Within r2SCAN, Rb4KCd3F12 in Im-3m is found to have a magnetization M of 0.05 μ_B/atom.
La4RuPt in C2/c was studied in r2SCAN, where its occupation n_5d per La atom equals 2.1, its centre of gravity of the occupied La 5d states with respect to the Fermi energy equals -1.85 eV, its occupation n_4f per La atom equals 0.2, its centre of gravity of the occupied La 4f states with respect to the Fermi energy equals -2.08 eV, its occupation n_4d per Ru atom equals 7.4 and its centre of gravity of the occupied Ru 4d states with respect to the Fermi energy equals -2.36 eV.
Within r²SCAN+U, Mn2O3F in C2 is found to have an unscreened plasma frequency of 1.24 eV, a root-mean-square Fermi velocity of 1.83 ×10⁵ m/s, a ρλ of 63.6 ×10⁻¹⁶ Ω m², a ħω_p,min of 0.86 eV, a maximum plasma frequency of 1.52 eV and an electrical resistivity times electron mean free path (ρ·λ) for transport along the best axis of 45.2 ×10⁻¹⁶ Ω m².
Within r²SCAN and r²SCAN+rVV10, Cu2CdSiTe2Se2 in Fmm2 is found to have a static dielectric constant ε0 of 12.1.
Within r2SCAN, WFe2Ni9 in P4/mmm is found to have an E_f of -0.07 eV atom⁻¹.
RbPrTe4 in P4/nbm was studied in HSE06 (remark: 4f levels left out), where its theoretical smallest direct gap equals 1.61 eV and its theoretical band gap in the presence of spin-orbit coupling equals 0.78 eV.
Within r2SCAN, Eu2SiO4 in P21/c is found to have a bulk modulus K of 96 GPa.
Within r²SCAN+rVV10 shifted to the HSE06 gap, KLu(C2O4)2·4H2O in I41/a is found to have a refractive index n (λ → ∞) of 1.56, an electronic contribution to the dielectric constant of 2.44, a real refractive index (589 nm) of 1.58, a double refraction at long wavelengths of 0.005, a birefringence Δn at 589 nm of 0.008 and a νd of 55.
BaSrAg2Te2F2 in P4mm was studied in r2SCAN, where its maximum phonon frequency equals 326 cm-1, its maximum ωLO(Γ) equals 326 cm-1, its centroid of the phonon DOS equals 120 cm-1, its Debye characteristic temperature from the first moment of the phonon spectrum equals 231 K, its largest phonon band gap equals 17 cm-1 and its zero-point energy equals 22.4 meV/atom.
The (001) surface of FeSnRuO6 in P42nm (ending in FeO2 over RuO2 and, on the other side, ending in SnO2 over RuO2) was studied in r2SCAN, where its mean surface energy γ equals 1.79 J/m^2 and its azimuthally averaged mean surface stress (tensile > 0) equals 1.9 N/m.
Ba8PdAu4 in R-3m was studied in r2SCAN, where its color coordinate L* equals 81, its CIELAB a* equals -7, its b* value equals 14 and its colour coordinate C* (CIELAB) equals 16.
Ca4N2S in Cmcm (at 600 K) was studied in r2SCAN, where its median mean free path of heat-carrying phonons equals 6.0 nm, its κ-weighted median phonon speed equals 3.4 km s⁻¹ and its median phonon scattering time for heat-carrying modes equals 1.8 ps.
MgGaAl4 in Cmmm was studied in r2SCAN, where its ρλ along the worst axis equals 8.15 ×10⁻¹⁶ Ω m².
ScRuCu4 in F-43m was studied in r2SCAN, where its Sc 3d projected DOS at the Fermi level (states/eV per Sc atom) equals 0.80, its Ru 4d projected DOS at the Fermi level (states/eV per Ru atom) equals 1.28 and its Cu 3d projected DOS at the Fermi level (states/eV per Cu atom) equals 0.13.
Y3Se2S2 in C2/m was studied in r²SCAN+rVV10, where its principal EFG component Vzz at the Se site equals -1.88 ×10²¹ V/m², its quadrupole asymmetry parameter for selenium equals 0.40, its principal EFG component Vzz at the S site equals -1.27 ×10²¹ V/m², its quadrupole asymmetry parameter for sulfur equals 0.72, its size of the S NMR quadrupolar coupling CQ equals 2.13 MHz and its max. NQR freq. (S) equals 1.15 MHz.
a KYbSe2(0001) slab in R-3m was studied in r²SCAN+rVV10, where its surface energy equals 0.62 J/m^2.
C18H34MnN4O14 in P-1 was studied in r²SCAN+rVV10, where its distance to the convex hull equals 94 meV/atom, its cohesion energy equals 4.57 eV atom⁻¹ and its ρ_calc equals 1.54 g/cm^3.
an ErRhSn(11-20) slab in P-62m (2 Sn termination above 3 Rh) was studied in r2SCAN, where its work function φ equals 4.18 eV.
YTaC2 in Pnma was studied in r2SCAN, where its shear modulus equals 106 GPa and its modulus of elasticity equals 268 GPa.
Within r2SCAN, Ca3Ga2P4 in Pnnm is found to have a shortest Ga–P bond length of 2.37 Å and a shortest Ca–P bond length of 2.83 Å.
Within LDA, W2GaC in P63/mmc is found to have a density of states within about 0.2 eV of the Fermi energy of 0.543 states/eV per atom.
Y5Mo2O12 in C2/m was studied in r2SCAN, where its V/N equals 13.2 Å³/atom. When it is measured, the volume is 13.10 Å³/atom (diffraction).
Within PBEsol, Nb3V3Al2 in I4mm is found to have an E_f of -0.10 eV atom⁻¹.
Within r²SCAN with HSE06 band edges, Cr on Mg's site in MgZnSeS in R3m is found to have a photoluminescence linewidth at 300 K for recombination of a conduction-band electron with the defect in charge state +1 of 0.38 eV.
Y2PdCu3Ge4 in P-4m2 was studied in r2SCAN (remark: metallic, and in good metals electrons carry most of the heat), where its bulk modulus divided by modulus of rigidity equals 3.16, its compressional wave velocity equals 4.64 km s⁻¹, its shear-wave speed cs equals 2.19 km s⁻¹, its average sound velocity equals 2.47 km s⁻¹, its θD equals 285 K and its minimum lattice contribution to the thermal conductivity equals 0.75 W/mK.
CaCuAu4 in C2/m was studied in r2SCAN, where its E_f equals -0.38 eV atom⁻¹.
a MnCoP(001) slab in Pnma (Mn termination above P) was studied in r2SCAN, where its work function φ equals 4.29 eV.
Within HSE06, migration of the Cl vacancy in rocksalt KCl (q=+1) is found to have a migration energy for a nearest-neighbour jump of 4.45 Å of 0.66 eV.
A F-on-Te substitution (FTe) in Cs2Te2 in Pbam (under the most favorable growth conditions for the defect) was studied in r²SCAN+rVV10 with HSE06 band edges, where its E_form (EF at midgap) equals 1.00 eV.
Within r2SCAN, Mg3AsN in R-3c is found to have a distance to the convex hull of 0.0 meV/atom, a cohesion energy of 3.45 eV atom⁻¹ and a ρ_calc of 3.61 g/cm^3.
Within PBEsol+DMFT, CoPt3Ni2Ti3 in Imm2 is found to have a largest paramagnetic-state d-shell local moment at long times of 0.244 μ_B, a largest unscreened (instantaneous) d-shell local moment of 1.642 μ_B and a mass enhancement m*/m of 1.275.
Ni71Nb29 glass was studied in r2SCAN (remark: a learned potential made the glass), where its volumetric mass density equals 9.020 g/cm^3 and its E_form equals -0.121 eV atom⁻¹.